First-principles data

At the HSE06 with spin-orbit coupling level, hexagonal GeSb2Te4 (space group R-3m) shows a band gap by HSE06 with spin-orbit coupling of 0.07 eV, an inversion energy by HSE06 (negative if inverted) of 0.07 eV and a topological band gap by HSE06 of 0.00 eV. At the HSE06 level, an Ag vacancy (V_Ag) in AgCuInGaTe4 (space group I-4) shows a transition level above valence band (0/-1) of 0.03 eV and a transition level below conduction band (0/-1) of 1.08 eV. According to r2SCAN+U, CaCo3(P2O7)2 (space group P21/c) has a field gradient Vzz (Ca) of -2.26 ×10²¹ V/m², a field gradient's asymmetry (Ca) of 0.50, a quadrupole coupling size (Ca) of 2.23 MHz and a highest NQR line (Ca) of 0.465 MHz. According to r2SCAN, La2Pd8Si3As2 (space group Cmce) has a net moment of 0.00 μB per atom. According to PBEsol, TiFeIrZn (space group F-43m) (ferromagnetic alignment) has a net moment of 0.19 μB per atom. According to r2SCAN shifted to the HSE06 gap, KH3F4 (space group R-3c) has a refractive index at long wavelengths of 1.33, an electronic permittivity of 1.77, a refractive index at 589 nm of 1.33, a birefringence at long wavelengths of 0.043, a birefringence at 589 nm of 0.043 and a Abbe number of 130. According to HSE06, Sn (space group Cmcm) has a volume of 37.9 Å³ per atom. As measured, Sn (I41/amd) has a volume of 27.05 Å³/atom (diffraction). At the r2SCAN+rVV10 level, ZnIn2Te4 (space group I-4) shows a density-of-states mass of the electrons of 0.15 mₑ, a density-of-states mass of the holes of 1.29 mₑ, an electrons' least distance to the next band, among the states near their edge of 0.31 eV, an electron mass in the lightest direction of 0.14 mₑ, an electron mass in the heaviest direction of 0.21 mₑ and a distance from the electrons' edge to the other spin's of 0.00 eV. According to r2SCAN+rVV10, the (0001) surface of Y2S3 (space group R-3m) has a surface ionization energy of 7.39 eV. According to HSE06 with spin–orbit coupling, holes in Th2AlH4 (space group I4/mcm) has a Seebeck coefficient at 600 K (doping 1e+18 per cm³) of 7 μV/K, a Seebeck coefficient at 600 K (doping 1e+19 per cm³) of 7 μV/K, a Seebeck coefficient at 600 K (doping 1e+20 per cm³) of 7 μV/K and a Seebeck coefficient at 600 K (doping 1e+21 per cm³) of 7 μV/K. At the r2SCAN level, Sc4Rh3Pd (space group R-3m) shows an energy of formation of -1.02 eV per atom. According to r2SCAN+rVV10, NiGaS2Cl (space group Cc) has a largest atomic moment of 1.49 μB, a magnetisation of 0.00 T and a lead of parallel spins over the best other order of -1 meV per magnetic atom. At the r2SCAN+rVV10 level, RaSn5Br12 (space group C2/m) shows a volume of 35.2 Å³ per atom. According to HSE06, MgZnO2 (space group Pna21) has a calculated band gap of 3.89 eV. In the lab, Mg0.5Zn0.5O (alloy) shows a band gap of 4.5 eV (film, metastable solid solution). At the r2SCAN+rVV10 level, the Ni(111)/MnP-type IrSi(010) interface (remark: this method failed its lab check) shows a work of separation of 4.12 J/m², a work of adhesion (at most twice the metal's surface energy) of 4.12 J/m² and a contact angle of 48 degrees. According to r2SCAN+rVV10, Sr2MgBiSb (space group Cmc21) has a non-polar reference's energy above the crystal of 53.5 meV/atom.